1. wilhelmkleinite (ZnFe<sub>2</sub>(AsO<sub>4</sub>)<sub>2</sub>(OH)<sub>2</sub>), (011) surface, outermost layer 0.5 H (out of OH), subsurface half a plane of O, half a plane of Zn, half a plane of O, OH<sub>0.5</sub> (out of OH), FeO, H, O, O, As, O, O, O, Fe and O, from the bulk band edges: HSE06 surface EA 3.9 eV
2. C7H7N5O2S (space group P-1): r2SCAN+rVV10 shifted to the HSE06 gap static refractive index n(0) 1.79, ion-clamped dielectric constant 3.20, index of refraction n for 589 nm light 1.83, long-wavelength Δn 0.369, double refraction for 589 nm light 0.405, Abbe value 25
3. film of Ba<sub>2</sub>Nb<sub>5</sub>O<sub>9</sub>(001) on AlInAs<sub>2</sub>(001) [zincblende (100)]: r2SCAN+rVV10 shortest interatomic distance across the interface 2.26 Å, interface dipole -0.67 eV
4. tetragonal SeO<sub>2</sub> (space group P4<sub>2</sub>/mbc): PBEsol mean atomic volume 15 Å^3/atom; vs observed: volume 14.65 Å³/atom (173 K, diffraction)
5. orthorhombic Ba<sub>3</sub>CrO<sub>6</sub> (space group Cmc2<sub>1</sub>): r2SCAN rms vibrational amplitude of Ba in the a direction at 298 K 0.116 Å, rms displacement of Ba along the b axis at 298 K 0.121 Å, 298 K rms displacement ⟨u_c²⟩^(1/2) of barium atoms 0.112 Å, rms vibrational amplitude of Cr in the a direction at 298 K 0.120 Å, rms displacement of Cr along the b axis at 298 K 0.110 Å, 298 K rms displacement ⟨u_c²⟩^(1/2) of chromium atoms 0.121 Å
6. orthorhombic CaAuGaAl (space group Amm2): r2SCAN 400–700 nm absorption cross section per volume of a sphere in water in the small-particle limit 13 μm²/μm³, 700–1350 nm absorption cross section per volume of a sphere in water in the small-particle limit 6.2 μm²/μm³
7. RbMnBr3 (space group P63cm): r2SCAN+U+rVV10 P<sub>sp</sub> 0.6 μC/cm2, switching energy barrier ΔE (upper limit) 0.1 meV/atom, polar double-well depth (upper bound) 0.1 meV/atom, total-energy difference E(nonpolar reference) − E(polar) 0.1 meV/atom
8. tetragonal SrMn<sub>2</sub>P<sub>2</sub> (space group I4/mmm): r2SCAN electric field gradient (EFG) V<sub>zz</sub> at strontium nuclei -1.23 ×10²¹ V/m², asymmetry parameter of the electric field gradient at Sr 0.00, magnitude of e²qQ/h at the Sr site 9.10 MHz, max. NQR freq. (Sr) 1.52 MHz, electric field gradient (EFG) V<sub>zz</sub> at manganese nuclei 3.05 ×10²¹ V/m², asymmetry parameter of the electric field gradient at Mn 0.00
9. L10 PdZn: PBEsol ρ(300 K) 4 micro-ohm cm
10. CaMg2Cd6 (space group Immm): r2SCAN+rVV10 shear modulus G 27 GPa, Young's modulus (Y) 67 GPa
11. hexagonal Rb<sub>2</sub>S<sub>2</sub> (space group P-62m), interstitial H atom: HSE06 (remark: further charges may be stable) (+/−) level relative to the valence band maximum 0.99 eV, (+/−) level's depth below the conduction band minimum 1.69 eV
12. SrHfAs2 (space group R-3m): r2SCAN N(E<sub>F</sub>) with SOC 0.10 per eV per atom
13. trigonal Sr<sub>2</sub>Ag<sub>6</sub>Sn (space group P-3m1): r2SCAN electronic DOS at the Fermi energy 0.40 per eV per atom
14. monoclinic Sr<sub>6</sub>ZnIr<sub>2</sub>O<sub>12</sub> (space group C2/m): r2SCAN ratio of bulk modulus to shear modulus 1.99, longitudinal sound velocity v<sub>L</sub> 5.64 km/s, transverse sound velocity 3.09 km/s, average sound speed v<sub>avg</sub> 3.45 km/s, Debye temperature (Θ<sub>D</sub>) 427 K, theoretical minimum κ<sub>L</sub> 1.1 W/mK
15. Ti2Ru3Ga (space group P-3m1): r2SCAN bulk elastic modulus 231 GPa
16. triclinic AgSO<sub>4</sub>·H<sub>2</sub>O (space group P-1): r2SCAN and HSE06 frequency of the strongest IR mode 3326 cm-1, intensity of the strongest IR band 2388 km/mol, sum of IR intensities 10358 km/mol, highest infrared-active longitudinal optical mode frequency 3406 cm-1
17. triclinic C<sub>9</sub>H<sub>9</sub>N<sub>3</sub>O<sub>6</sub>RbS<sub>2</sub>V (space group P-1): r2SCAN+rVV10 closest O–H contact distance 0.97 Å, closest C–H contact distance 1.08 Å, closest O–N contact distance 1.23 Å, closest C–N contact distance 1.30 Å, closest C–O contact distance 1.30 Å, d<sub>NN</sub>(C–C) 1.37 Å
18. Zn5Se4S (space group R3m), Al on Zn's site, site 3a at 0 0 0.2: HSE06 (+/0) level relative to the valence band maximum 2.43 eV, (+/0) level's depth below the conduction band minimum 0.02 eV
19. Sc3Hf3TiN8 (space group R-3m): r2SCAN 400–700 nm absorption cross section per volume of a sphere in water in the small-particle limit 5.6 μm²/μm³, 700–1350 nm absorption cross section per volume of a sphere in water in the small-particle limit 18 μm²/μm³
20. NiAl2O4 (space group Cm): r2SCAN+U shifted to the HSE06 gap static refractive index n(0) 1.79, ion-clamped dielectric constant 3.20, index of refraction n for 589 nm light 1.81, long-wavelength Δn 0.010, double refraction for 589 nm light 0.011, Abbe value 54; vs observed: NiAl2O4 (Fd-3m): refractive index 1.875 (at 589 nm)
21. O3-NiO<sub>2</sub>: r2SCAN+U+rVV10 ratio of bulk modulus to shear modulus 1.64, longitudinal sound velocity v<sub>L</sub> 5.50 km/s, transverse sound velocity 3.19 km/s, average sound speed v<sub>avg</sub> 3.54 km/s, Debye temperature (Θ<sub>D</sub>) 494 K, theoretical minimum κ<sub>L</sub> 1.5 W/mK
22. Li3PdTe2 (space group Immm): r2SCAN E<sub>f</sub> -0.8 eV per atom
23. (111) cuprite Cu<sub>2</sub>O surface: r2SCAN surface ionization energy 5.0 eV; vs observed: surface ionisation energy 5.78 eV ((111) face, 90 K, 6 eV laser photoemission)
24. tetragonal BaPtAuZn<sub>2</sub> (space group I4mm): r2SCAN (remark: metallic, and in good metals electrons carry most of the heat) electronic thermal conductivity κ<sub>e</sub> at 300 K estimated using the Wiedemann-Franz law 34 W/mK, ratio of bulk modulus to shear modulus 4.14, longitudinal sound velocity v<sub>L</sub> 3.09 km/s, transverse sound velocity 1.32 km/s, average sound speed v<sub>avg</sub> 1.49 km/s, Debye temperature (Θ<sub>D</sub>) 159 K, theoretical minimum κ<sub>L</sub> 0.41 W/mK